RuO(PO4) (space group C2/c); r2SCAN meta-GGA; elastic shear modulus: 67.5 GPa; Young's modulus: 161 GPa; transverse contraction ratio: 0.20; density: 4.32 g/cc; inverse volume compressibility: 58.8 GPa; elastic anisotropy index Aᵁ: 3.7
HgSb2 (space group P-3m1); r2SCAN+rVV10; elastic shear modulus: 17.0 GPa; Young's modulus: 43.6 GPa; transverse contraction ratio: 0.28; density: 8.61 g/cc; inverse volume compressibility: 32.7 GPa; elastic anisotropy index Aᵁ: 2.6
Sr3Tc2O7 (space group I4/mmm); r2SCAN meta-GGA; elastic shear modulus: 82.6 GPa; Young's modulus: 211 GPa; transverse contraction ratio: 0.28; density: 5.92 g/cc; inverse volume compressibility: 157 GPa; elastic anisotropy index Aᵁ: 0.24
Fe3Si4 (space group C2/m, No. 12); r2SCAN meta-GGA; elastic shear modulus: 80.0 GPa; Young's modulus: 202 GPa; transverse contraction ratio: 0.26; density: 5.06 g/cc; inverse volume compressibility: 142 GPa; elastic anisotropy index Aᵁ: 0.66
CsCl-type BaTe; r2SCAN+rVV10; elastic shear modulus: 18.7 GPa; Young's modulus: 48.0 GPa; transverse contraction ratio: 0.28; density: 5.89 g/cc; inverse volume compressibility: 36.5 GPa; elastic anisotropy index Aᵁ: 2.2; vs observed: bulk modulus = 27.5 GPa (8-coordinate, high-pressure phase); BaTe (phase not stated): density = 5.13 g/cm³ (cubic)
Al2CoCl8 (space group C2/c, No. 15); r2SCAN+U+rVV10; elastic shear modulus: 7.5 GPa; Young's modulus: 18.9 GPa; transverse contraction ratio: 0.25; density: 2.42 g/cc; inverse volume compressibility: 11.6 GPa; elastic anisotropy index Aᵁ: 2.0
Ba3WN4 (space group Pbca); r2SCAN meta-GGA; elastic shear modulus: 21.3 GPa; Young's modulus: 55.8 GPa; transverse contraction ratio: 0.31; density: 6.24 g/cc; inverse volume compressibility: 47.3 GPa; elastic anisotropy index Aᵁ: 0.65
RuLa2N3 (space group C2/c, No. 15); r2SCAN+rVV10; elastic shear modulus: 73 GPa; Young's modulus: 190 GPa
NbTi3S6 (space group R-3, No. 148); r2SCAN meta-GGA; elastic shear modulus: 54.1 GPa; Young's modulus: 133 GPa; transverse contraction ratio: 0.22; density: 3.93 g/cc; inverse volume compressibility: 79.1 GPa; elastic anisotropy index Aᵁ: 0.70
Cu4O3 (space group I41/amd, No. 141); r2SCAN+U+rVV10; elastic shear modulus: 20 GPa; Young's modulus: 57 GPa
Ni16Mn6Si7 (space group Fm-3m, No. 225); r2SCAN meta-GGA; elastic shear modulus: 93 GPa; Young's modulus: 238 GPa; vs observed: Young's modulus = 220 GPa (polycrystal, Berkovich nanoindentation)
CsNO3 (space group R3m, No. 160); r2SCAN+rVV10; elastic shear modulus: 6 GPa; Young's modulus: 16 GPa
In2ScF6 (space group P-1, No. 2); r2SCAN meta-GGA; elastic shear modulus: 21.9 GPa; Young's modulus: 54.7 GPa; transverse contraction ratio: 0.25; density: 4.61 g/cc; inverse volume compressibility: 32.4 GPa; elastic anisotropy index Aᵁ: 3.8
ZrNiBi (space group F-43m); r2SCAN meta-GGA; elastic shear modulus: 43.8 GPa; Young's modulus: 116 GPa; transverse contraction ratio: 0.33; density: 9.81 g/cc; inverse volume compressibility: 115 GPa; elastic anisotropy index Aᵁ: 0.56
Co5Ir3 (space group Cmmm); r2SCAN meta-GGA; elastic shear modulus: 111 GPa; Young's modulus: 289 GPa; transverse contraction ratio: 0.30; density: 14.5 g/cc; inverse volume compressibility: 240 GPa; elastic anisotropy index Aᵁ: 0.76
CrB (space group Pnma); r2SCAN meta-GGA; elastic shear modulus: 190 GPa; Young's modulus: 434 GPa; transverse contraction ratio: 0.14; density: 6.18 g/cc; inverse volume compressibility: 201 GPa; elastic anisotropy index Aᵁ: 0.30; vs observed: CrB (Cmcm): density = 6.14 g/cm³, bulk modulus = 269 GPa (powder, X-ray diffraction under hydrostatic compression)
Al4CuNi2Co (space group R-3m, No. 166); r2SCAN meta-GGA; elastic shear modulus: 94.0 GPa; Young's modulus: 237 GPa; transverse contraction ratio: 0.26; density: 6.04 g/cc; inverse volume compressibility: 163 GPa; elastic anisotropy index Aᵁ: 1.1
Tb2ReB6 (space group Pbam); r2SCAN meta-GGA; elastic shear modulus: 190 GPa; Young's modulus: 440 GPa; transverse contraction ratio: 0.16; density: 9.61 g/cc; inverse volume compressibility: 213 GPa; elastic anisotropy index Aᵁ: 0.05
Nb2HfP (space group Cmcm, No. 63); r2SCAN meta-GGA; elastic shear modulus: 97.8 GPa; Young's modulus: 248 GPa; transverse contraction ratio: 0.27; density: 9.41 g/cc; inverse volume compressibility: 179 GPa; elastic anisotropy index Aᵁ: 0.09
Cd2PtCa (space group Cmcm, No. 63); r2SCAN meta-GGA; elastic shear modulus: 23 GPa; Young's modulus: 62 GPa
Mg3CdV2F12 (space group Cmm2); r2SCAN+U; elastic shear modulus: 38 GPa; Young's modulus: 101 GPa
InZr3 (space group P63/mmc, No. 194); r2SCAN meta-GGA; elastic shear modulus: 45 GPa; Young's modulus: 119 GPa
Pd5Ni4 (space group Immm, No. 71); r2SCAN+rVV10; elastic shear modulus: 71 GPa; Young's modulus: 189 GPa
PdNi2Nb2 (space group P4/mbm, No. 127); r2SCAN meta-GGA; elastic shear modulus: 78.5 GPa; Young's modulus: 210 GPa; transverse contraction ratio: 0.34; density: 9.44 g/cc; inverse volume compressibility: 216 GPa; elastic anisotropy index Aᵁ: 0.50